calcite-type gallium borate | r²SCAN+rVV10 | V/N: 8.5 Å^3/atom [expt.: volume = 8.53 Å³/atom (100 K, diffraction)]
KNdPdO3 in C2/m | DFT-r2SCAN | V/N: 15.6 Å^3/atom [expt.: volume = 15.45 Å³/atom (294 K, diffraction)]
K3In3RhO8 in R-3m | DFT-r2SCAN | V/N: 14.9 Å^3/atom
ZrSnTe in P4/nmm | DFT-r2SCAN | V/N: 24.6 Å^3/atom
CoZn2Ga in Pmmn | DFT-r2SCAN | V/N: 12.8 Å^3/atom
Sr3MoO6 in R-3 | DFT-HSE06 | V/N: 15.8 Å^3/atom
GaAlB2N4 in R3m, at 20 GPa | MACE-MPA-0 (machine-learned potential) | V/N: 7.8 Å^3/atom
AlB2-type U2Ti | DFT-r2SCAN | V/N: 18.1 Å^3/atom